DFT results

monoclinic BaRhIn in C2/m, No. 12
functional: DFT (r2SCAN)
atomic volume: 28 Å³/atom

Ti3ZnIn2 in P4/mmm
functional: OFR2
atomic volume: 17 Å³/atom

SrRu2Sb2 in I4/mmm
functional: DFT (r2SCAN)
atomic volume: 23 Å³/atom

monoclinic AuSbSe₃ in C2/m, No. 12
functional: r2SCAN+rVV10
atomic volume: 27 Å³/atom

AcMgPbI in R-3m
functional: r2SCAN+rVV10
atomic volume: 37 Å³/atom

TaO2Br in Im-3
functional: DFT (r2SCAN)
atomic volume: 21 Å³/atom

triclinic Li₁₅CuNi₄(PO₄)₈ in P1, No. 1
functional: r2SCAN+U
atomic volume: 11 Å³/atom

TlBS2 in R-3m
functional: r2SCAN+rVV10
atomic volume: 20 Å³/atom
experiment: volume 20.49 Å³/atom (diffraction)

cubic Fe₂MnPd in Fm3̄m, No. 225
functional: DFT-PBEsol
atomic volume: 12 Å³/atom

orthorhombic WRuCoCu in Pmmm, No. 47
functional: hybrid DFT (HSE06)
atomic volume: 13 Å³/atom

rhombohedral Na₄Y₃MoO₈ in R3̄m, No. 166
functional: r2SCAN+U
atomic volume: 13 Å³/atom

L12 Pd₃Sn in Pm3̄m, No. 221, under biaxial strain of +3% in the (110) plane
functional: hybrid DFT (HSE06)
atomic volume: 16 Å³/atom
experiment: unstrained Pd3Sn (Pm-3m): volume 15.71 Å³/atom (diffraction)